With HSE, we obtain for the Ca3Ga2O6(001) surface (I4/mmm, #139) (outermost layer O, subsurface Ca, from the bulk band edges) a surface ionization energy of 5.6 eV.
Calculations on WB2 (R-3m, #166) with MACE-MPA-0 (machine-learned potential) yield a volume of 9 Å³/atom. As measured, WB2 (P6/mmm) has a volume of 8.03 Å³/atom (diffraction).